DFT results

HSE06 run on moganite (SiO₂) finished: atomic volume = 13.5 Å³ per atom [expt.: volume 12.67 Å³/atom (298 K, diffraction)]
r²SCAN+rVV10 run on CaHfBi in P4/nmm finished: formation enthalpy = -0.59 eV per atom
r²SCAN+U run on K₃ZnW₂O₉ in #67 finished: total magnetic moment per atom = 0.00 μB per atom
r2SCAN run on CaY₄Al₅ in #123 finished: shortest Y–Al bond length = 3.12 angstrom, shortest Ca–Al bond length = 3.19 angstrom
r2SCAN run on La₃Pd₆Sn₅ in #59 finished: 5d orbital population per La atom (occupied states) = 2.1, EF-referenced center of mass of the occupied La 5d partial DOS = -2.43 eV, 4f orbital population per La atom (occupied states) = 0.2, EF-referenced center of mass of the occupied La 4f partial DOS = -1.86 eV, 4d orbital population per Pd atom (occupied states) = 9.3, EF-referenced center of mass of the occupied Pd 4d partial DOS = -3.09 eV
r2SCAN run on Ba2PdAgC in P4/mmm finished: ρ × λ parallel to the c axis = 11.86 10⁻¹⁶ Ω m²
r2SCAN run on W₂NiRh in #25 finished: 11 component of the elastic stiffness tensor in Voigt notation = 541 GPa, 12 component of the elastic stiffness tensor in Voigt notation = 174 GPa, 13 component of the elastic stiffness tensor in Voigt notation = 186 GPa, 22 component of the elastic stiffness tensor in Voigt notation = 550 GPa, 23 component of the elastic stiffness tensor in Voigt notation = 196 GPa, 33 component of the elastic stiffness tensor in Voigt notation = 481 GPa
r2SCAN run on Sr₂PdP₂ in #12 finished: ρλ product along the least favorable axis = 270 ×10⁻¹⁶ Ω m²
r2SCAN run on Ni₇GaGe₂ in #139 finished: plasma frequency ωp = 3.56 eV, rms band velocity at the Fermi level = 3.84 ×10⁵ m/s, λ × ρ0 = 15.8 ×10⁻¹⁶ Ω m², minimum plasma frequency = 3.36 eV, maximum plasma energy ħω_p = 3.94 eV, resistivity–mean free path product along the best axis = 12.3 ×10⁻¹⁶ Ω m²
r2SCAN run on BaAl(BO₃)F₂ in #190 finished: density = 4.47 g/cm³, formation energy ΔEcp relative to the most competing phases = -21 meV/atom, energy of cohesion = 6.21 eV per atom
B3LYP run on Cd15SnSe16 in Im-3m finished: density = 6.50 g/cm³, formation energy ΔEcp relative to the most competing phases = 223 meV/atom
HSE06 run on melt-quenched amorphous Al–O (40 at.% Al and 60 at.% O), Gd atom occupying an Al site, avg. over sites (remark: this method failed its lab check; a learned potential made the glass; the carrier often lies away from the defect; often metastable) finished: E(−1/0) - E_VBM = 5.47 eV, E_CBM - E(−1/0) = -0.01 eV